Calculated properties

PET-MAD-S 1.6 (machine-learned potential) gives L11 PtCu [R-3m] ((0001) biaxial strain, ε∥ = +3%, ε⊥ = 0) a frequency of the lowest Γ-point optical mode (negative values denote imaginary frequencies) of 111.7 1/cm. DFT (PBEsol) predicts that fluorite-type SrCl2 [Fm-3m] (-3% uniaxial strain along [111]) has a frequency of the lowest Γ-point optical mode (negative values denote imaginary frequencies) of 137.7 1/cm, a lattice thermal conductivity at 300 K, averaged over x, y and z of 2.712 W/(m·K), a phonon thermal conductivity perpendicular to the c-axis at 300 K of 2.600 W/(m·K), a lattice thermal conductivity parallel to c (300 K) of 2.936 W/(m·K) and an isotopically pure lattice thermal conductivity κ_pure at 300 K, averaged over x, y and z of 2.730 W/(m·K). As measured, unstrained SrCl2 (Fm-3m) has a thermal conductivity of 2.11 W/(m K) (ceramic, 300 K, hot-pressed, impure, corrected for 3 vol% TiO2 opacifier) and a thermal conductivity of 2.3 W/(m K) (300 K). PET-OMat-S (machine-learned potential) predicts that CoCuAl3 [P3m1] has a frequency of the lowest Γ-point optical mode (negative values denote imaginary frequencies) of 168.1 1/cm. DFT (PBEsol) gives AlInN2 [R-3m] a frequency of the lowest Γ-point optical mode (negative values denote imaginary frequencies) of 109.2 1/cm, a lattice thermal conductivity at 300 K, averaged over x, y and z of 8.236 W/(m·K), a phonon thermal conductivity perpendicular to the c-axis at 300 K of 8.890 W/(m·K), a lattice thermal conductivity parallel to c (300 K) of 6.928 W/(m·K) and an isotopically pure lattice thermal conductivity κ_pure at 300 K, averaged over x, y and z of 8.243 W/(m·K). DFT (PBEsol) predicts that GeSi3 [P-4m2] (+1.5% shear, axes [110] and [001]) has a frequency of the lowest Γ-point optical mode (negative values denote imaginary frequencies) of 113.5 1/cm, a lattice thermal conductivity at 300 K, averaged over x, y and z of 65.01 W/(m·K), a phonon thermal conductivity perpendicular to the c-axis at 300 K of 68.70 W/(m·K), a lattice thermal conductivity parallel to c (300 K) of 57.64 W/(m·K) and an isotopically pure lattice thermal conductivity κ_pure at 300 K, averaged over x, y and z of 71.81 W/(m·K). As measured, Si0.75Ge0.25 (alloy, amorphous) has a thermal conductivity of 0.76 W/(m K) (298 K, cross-plane, sputtered film) and a thermal conductivity of 0.76 W/(m K) (298 K, sputtered film, out-of-plane). CHGNet 0.3.0 (machine-learned potential) predicts that AlB2-type NbB2 [P6/mmm] ((11-20) biaxial strain, ε∥ = +2%, ε⊥ = 0) has a frequency of the lowest Γ-point optical mode (negative values denote imaginary frequencies) of -217.9 1/cm. DFT (PBEsol) gives GaAlP2 [P3m1] a frequency of the lowest Γ-point optical mode (negative values denote imaginary frequencies) of 85.78 1/cm, a lattice thermal conductivity at 300 K, averaged over x, y and z of 49.07 W/(m·K), a phonon thermal conductivity perpendicular to the c-axis at 300 K of 52.77 W/(m·K), a lattice thermal conductivity parallel to c (300 K) of 41.66 W/(m·K) and an isotopically pure lattice thermal conductivity κ_pure at 300 K, averaged over x, y and z of 50.17 W/(m·K). MACE-MPA-0 (machine-learned potential) predicts that A15 V3Sn [Pm-3n] has a frequency of the lowest Γ-point optical mode (negative values denote imaginary frequencies) of 24.63 1/cm. DFT (PBEsol) predicts that RuAgCu2 [I-4m2] has a frequency of the lowest Γ-point optical mode (negative values denote imaginary frequencies) of 141.0 1/cm. DFT (r2SCAN) predicts that NaIn2 [P63/mmc] has a frequency of the lowest Γ-point optical mode (negative values denote imaginary frequencies) of 40.66 1/cm. PBEsol+D3(BJ) gives Na2Te [Fm-3m] a frequency of the lowest Γ-point optical mode (negative values denote imaginary frequencies) of 153.9 1/cm. MACE-MPA-0 (machine-learned potential) gives AgAuSn2 [P-3m1] a frequency of the lowest Γ-point optical mode (negative values denote imaginary frequencies) of 54.67 1/cm. DFT-LDA gives cubic CdF2 (in the CaF2 lattice) a frequency of the lowest Γ-point optical mode (negative values denote imaginary frequencies) of 243.8 1/cm. SevenNet-0 (machine-learned potential) predicts that RbAgF3 [Pm-3m] (uniaxial ε_[111] = +1%, ε⊥ = 0) has a frequency of the lowest Γ-point optical mode (negative values denote imaginary frequencies) of 62.17 1/cm. DFT (PBEsol) gives wurtzite ZnO [P63mc] (+2.25% axial strain in the [0001] direction) a frequency of the lowest Γ-point optical mode (negative values denote imaginary frequencies) of 87.53 1/cm. DFT (PBEsol) gives TiTaCu2 [Pmmm] a frequency of the lowest Γ-point optical mode (negative values denote imaginary frequencies) of 107.7 1/cm, an electron-phonon coupling constant λ of 0.667 and a 300 K electron mean free path of 3.773 nm. DFT (PBEsol) gives SrMg2Sb2 [P-3m1] (+1% biaxial strain in the (0001) plane) a frequency of the lowest Γ-point optical mode (negative values denote imaginary frequencies) of 73.33 1/cm, a lattice thermal conductivity at 300 K, averaged over x, y and z of 6.040 W/(m·K), a phonon thermal conductivity perpendicular to the c-axis at 300 K of 6.182 W/(m·K), a lattice thermal conductivity parallel to c (300 K) of 5.756 W/(m·K) and an isotopically pure lattice thermal conductivity κ_pure at 300 K, averaged over x, y and z of 6.130 W/(m·K). DFT (PBEsol) predicts that TiAgAl2 [P4/mmm] has a frequency of the lowest Γ-point optical mode (negative values denote imaginary frequencies) of 151.1 1/cm, a ρph(300 K) in the ab plane of 14.75 μΩ·cm, a phonon-limited electrical resistivity ρc at 300 K of 9.390 μΩ·cm, an electron-phonon coupling constant λ of 0.192 and a 300 K electron mean free path of 12.23 nm. MACE-MPA-0 (machine-learned potential) gives Ta2NbC3 [I4/mmm] a frequency of the lowest Γ-point optical mode (negative values denote imaginary frequencies) of 113.0 1/cm. AM05 predicts that rutile SnO2 (+0.5% axial strain in the [001] direction) has a frequency of the lowest Γ-point optical mode (negative values denote imaginary frequencies) of 60.10 1/cm. PET-MAD-S 1.6 (machine-learned potential) predicts that CaCN2 [R-3m] (+0.75% biaxial strain parallel to (0001)) has a frequency of the lowest Γ-point optical mode (negative values denote imaginary frequencies) of 243.6 1/cm. DFT (r2SCAN) gives rock-salt ScSb (+1% biaxial strain parallel to (110)) a frequency of the lowest Γ-point optical mode (negative values denote imaginary frequencies) of 195.8 1/cm, an electron-phonon coupling constant λ of 0.095 and a 300 K electron mean free path of 30.13 nm. AM05 predicts that hcp Y [P63/mmc] ((0001) biaxial strain, ε∥ = +1.5%, ε⊥ = 0) has a frequency of the lowest Γ-point optical mode (negative values denote imaginary frequencies) of 92.04 1/cm. optB88-vdW predicts that AlBP2 [R3m] (+1.6% uniaxial strain along [0001]) has a frequency of the lowest Γ-point optical mode (negative values denote imaginary frequencies) of 141.8 1/cm. EAM (force field) predicts that hcp Mg [P63/mmc] (+3% biaxial strain parallel to (10-10)) has a frequency of the lowest Γ-point optical mode (negative values denote imaginary frequencies) of 101.2 1/cm. optB88-vdW predicts that hexagonal PtSn (at a pressure of 2 GPa) has a frequency of the lowest Γ-point optical mode (negative values denote imaginary frequencies) of 69.62 1/cm. DFT (PBEsol) gives YGa2 [P6/mmm] (-1.5% biaxial strain parallel to (11-20)) a frequency of the lowest Γ-point optical mode (negative values denote imaginary frequencies) of 39.69 1/cm. DFT (PBEsol) predicts that rhombohedral LaAlO3 [R-3c] (+1% biaxial strain parallel to (0001)) has a frequency of the lowest Γ-point optical mode (negative values denote imaginary frequencies) of 56.11 1/cm, a lattice thermal conductivity at 300 K, averaged over x, y and z of 8.058 W/(m·K), a phonon thermal conductivity perpendicular to the c-axis at 300 K of 7.326 W/(m·K), a lattice thermal conductivity parallel to c (300 K) of 9.521 W/(m·K) and an isotopically pure lattice thermal conductivity κ_pure at 300 K, averaged over x, y and z of 8.064 W/(m·K). In the lab, unstrained LaAlO3 (R-3c) shows a thermal conductivity of 0.32 W/(cm K) (single crystal, substrate at superconducting YBCO bolometer operating temperature) and a thermal conductivity of 9 W/(m K) (295 K). PET-MAD-S 1.6 (machine-learned potential) gives B2AsSb [P-4m2] (+2.4% biaxial strain in the (001) plane) a frequency of the lowest Γ-point optical mode (negative values denote imaginary frequencies) of 158.7 1/cm. Tersoff (force field) gives GeSi2 [Imma] (at a pressure of 1.5 GPa) a frequency of the lowest Γ-point optical mode (negative values denote imaginary frequencies) of 159.7 1/cm. PET-OMat-S (machine-learned potential) predicts that ScInN2 [P-4m2] has a frequency of the lowest Γ-point optical mode (negative values denote imaginary frequencies) of 156.4 1/cm, a lattice thermal conductivity at 300 K, averaged over x, y and z of 55.98 W/(m·K), a phonon thermal conductivity perpendicular to the c-axis at 300 K of 64.44 W/(m·K), a lattice thermal conductivity parallel to c (300 K) of 39.05 W/(m·K) and an isotopically pure lattice thermal conductivity κ_pure at 300 K, averaged over x, y and z of 56.25 W/(m·K). DFT (PBE) predicts that wurtzite SiGe [P63mc] has a frequency of the lowest Γ-point optical mode (negative values denote imaginary frequencies) of 70.89 1/cm.